Calculated properties

SmMgGa in P-62m | r2SCAN with spin–orbit coupling (remark: The undoped crystal's own electrons and holes change the coefficient by 10 μV/K or more up to 10²⁰ per cm³ at 300 K, up to 10²¹ at 600 K and up to 10²¹ at 900 K, and the second set's often at heavier doping and lower temperature too. Those values, of which some even have their sign reversed, hang on the overlap, and on giving electrons and holes the same relaxation time. r2SCAN can close a real gap. In the DFT code and without spin-orbit coupling, HSE06 gives these bands no gap) | relaxation-time-normalized electrical conductivity of the undoped crystal parallel to the a axis at 300 K: 18 ×10¹⁸ per Ω m s | relaxation-time-normalized electrical conductivity of the undoped crystal parallel to the a axis at 600 K: 20 ×10¹⁸ per Ω m s | relaxation-time-normalized electrical conductivity of the undoped crystal parallel to the a axis at 900 K: 24 ×10¹⁸ per Ω m s | ratio of c-axis electrical conductivity to relaxation time at 300 K without doping: 57 ×10¹⁸ per Ω m s | ratio of c-axis electrical conductivity to relaxation time at 600 K without doping: 59 ×10¹⁸ per Ω m s | ratio of c-axis electrical conductivity to relaxation time at 900 K without doping: 66 ×10¹⁸ per Ω m s
Gd2GeO5 in C2/c | DFT-r2SCAN | vib. free energy (50 K): 63 meV atom⁻¹ | vib. free energy (100 K): 60 meV atom⁻¹ | vib. free energy (200 K): 49 meV atom⁻¹ | vib. free energy (298 K): 30 meV atom⁻¹ | vib. free energy (600 K): -66 meV atom⁻¹ | vib. free energy (1000 K): -249 meV atom⁻¹
CuSiO3·H2O dioptase | r2SCAN+U | n(O 2p) per atom summed over filled states: 5.1 | O 2p-band center vs. VBM (occupied states): -3.30 eV
PbCl4 in C2/c | r2SCAN+rVV10 | volume per atom: 29.5 Å^3/atom; vs observed: volume = 30.40 Å³/atom (150 K, diffraction)
Fe2Sn(PO4)3 in R-3c | r2SCAN+U (remark: Force constants that were fitted to randomly displaced supercells do give a clearly imaginary mode, which these waves may have missed) | rms vibrational amplitude of oxygen in the c direction at 298 K: 0.109 Å | square root of the mean-square displacement (MSD) of O along an axis normal to c at 298 K: 0.107 Å
CdZn3Se2Te2 in Pm | PET-OMat-S (machine-learned potential) | lowest zone-centre optic mode frequency (negative when imaginary): 37.60 cm⁻¹
LuBi3O6 in R-3 | DFT-r2SCAN | formation enthalpy: -1.86 eV atom⁻¹
V12Cr in R-3m | DFT-r2SCAN | mean-field estimate of the ordering temperature: 728 K | Weiss constant θ: -822 K | magnon band width: 490 meV